Simulation summary

AgMg2GaTe4 [I-42m], Ag_Mg center, growth conditions giving the lowest defect formation energy by r2SCAN+rVV10 with HSE06 band edges → ΔE_f(q = +2) with the Fermi energy at the VBM 1.22 eV, ΔE_f(q = +1) with the Fermi energy at the VBM 0.77 eV, ΔE_f(q = 0) with the Fermi energy at the VBM 0.65 eV, ΔE_f(q = -1) with the Fermi energy at the VBM 1.22 eV
YNi2Si [Pnma], (101) facet, outermost layer Y, subsurface Y and Si by r2SCAN → average surface stress (f_xx + f_yy)/2 (positive in tension) 1.7 N/m
Ba2AgP [R-3m] by PBEsol (remark: without LO-TO splitting) → highest phonon wavenumber at q = 0 (without LO–TO splitting) 198 1/cm
CrTeI [Pmmn] by r2SCAN+rVV10 → free-carrier plasma frequency 1.19 eV, Fermi-surface rms average of v_F 3.15 ×10⁵ m/s, interconnect figure of merit ρλ 133 ×10⁻¹⁶ Ω m², minimum plasma frequency 0.37 eV, maximum plasma energy ħω_p 1.82 eV, best-axis ρλ 60.2 ×10⁻¹⁶ Ω m²
Ca2AuN [R3m] by r2SCAN → B/G 1.90, longitudinal wave speed c_L 4.15 km s⁻¹, transverse acoustic velocity 2.31 km s⁻¹, average sound velocity 2.57 km s⁻¹, Debye temp. 282 K, lower limit of lattice thermal conductivity 0.66 W/(m·K)
GeTeSe [Immm] by r2SCAN+rVV10 → Ge phonon band center 180 1/cm, Te phonon band center 95 1/cm, Se phonon band center 124 1/cm
Cu3SnS4 [I-42m] by r2SCAN → N(E_F) with SOC 0.49 per eV per atom
ZrTeO5 [C2/c] by HSE06 → calculated VBM–CBM gap 3.67 eV
GeSe [Cmcm] by r2SCAN+D4 → bulk modulus B 26 GPa; vs experimental value: GeSe (Pnma): bulk modulus = 37.9 GPa
Pt occupying the Ti site at the junction of C49 TiSi2(010) with Si(001), 1.69 × 10¹⁴ atoms per square centimeter by r2SCAN (remark: another sort of site lies lower; an idealized interface; this method failed its lab check) → change in the conduction-band Schottky barrier with dopant segregation (doped − undoped) 0.15 eV
TlErTe2 [R-3m], (0001) facet by r2SCAN+rVV10 (remark: 4f levels left out) → surface electron affinity at the semilocal level 2.52 eV, semilocal ionisation potential IP = E_vac − E_V 3.27 eV
CeAsO3 [P2_1/c] by r2SCAN+U → bulk modulus B 94 GPa
amorphous Se0.54Sb0.26Ge0.2 by r2SCAN+rVV10 (remark: a learned potential made the glass) → phonon heat capacity C_v(100 K) in the harmonic approximation 0.206 J g⁻¹ K⁻¹, phonon heat capacity C_v(150 K) in the harmonic approximation 0.241 J g⁻¹ K⁻¹, phonon heat capacity C_v(200 K) in the harmonic approximation 0.256 J g⁻¹ K⁻¹, phonon heat capacity C_v(250 K) in the harmonic approximation 0.264 J g⁻¹ K⁻¹, phonon heat capacity C_v(300 K) in the harmonic approximation 0.269 J g⁻¹ K⁻¹, phonon heat capacity C_v(400 K) in the harmonic approximation 0.274 J g⁻¹ K⁻¹
BaCr(AsO4)2 [C2/m] by r2SCAN+U → second-order elastic constant C11 99.5 GPa, second-order elastic constant C12 48.2 GPa, second-order elastic constant C13 26.1 GPa, second-order elastic constant C22 202 GPa, second-order elastic constant C23 51.0 GPa, second-order elastic constant C33 109 GPa
SrAuAs2 [Cmcm] by r2SCAN → real part of the relative permittivity at 633 nm 0.51, optical dielectric constant (imaginary part, 633 nm) 7.3
β-NaFeO2-type MgSiN2, Si_i center, growth conditions giving the lowest defect formation energy by r2SCAN with HSE06 band edges → ΔE_f(q = -2) with the Fermi energy at the VBM 16.75 eV
ordered Hf0.5Zr0.5Mn2 [P6_3mc] by r2SCAN → EFG V_zz (Hf) -3.73 ×10²¹ V/m², hafnium electric field gradient (EFG) asymmetry parameter 0.01, Hf NQCC (absolute value) 304 MHz, highest pure quadrupole resonance frequency of hafnium 65.1 MHz, EFG V_zz (Zr) -1.87 ×10²¹ V/m², zirconium electric field gradient (EFG) asymmetry parameter 0.20
MgCd3S2Se2 [R3m], +2% biaxial strain in the (0001) plane, other dimensions held by r2SCAN (remark: without LO-TO splitting) → highest phonon wavenumber at q = 0 (without LO–TO splitting) 289 1/cm
Pd2ZnIn4 [R-3m] by r2SCAN → imaginary dielectric function ε_2 (interband only) at 3 eV 6.1, imaginary dielectric function ε_2 (interband only) at 5 eV 4.2
KAlGeO4 [P6_3] by r2SCAN → electron effective mass m* 0.48 m_0
rock-salt HgSe [Fm-3m] by r2SCAN → density of electronic states at ε_F 0.59 per eV per atom
Pd2HfGa [Fm-3m] by r2SCAN (remark: metallic, and in good metals electrons carry most of the heat) → B/G 12.0, longitudinal wave speed c_L 3.99 km s⁻¹, transverse acoustic velocity 1.09 km s⁻¹, average sound velocity 1.25 km s⁻¹, Debye temp. 147 K, lower limit of lattice thermal conductivity 0.54 W/(m·K)
SrNb2Ir2 [I4/mmm] by r2SCAN → mean Bader atomic volume of strontium 18.0 Å3, mean Bader atomic volume of niobium 15.9 Å3, mean Bader atomic volume of iridium 28.3 Å3
La3Si2O8Cl [C2/c] by HSE06 → calculated VBM–CBM gap 6.92 eV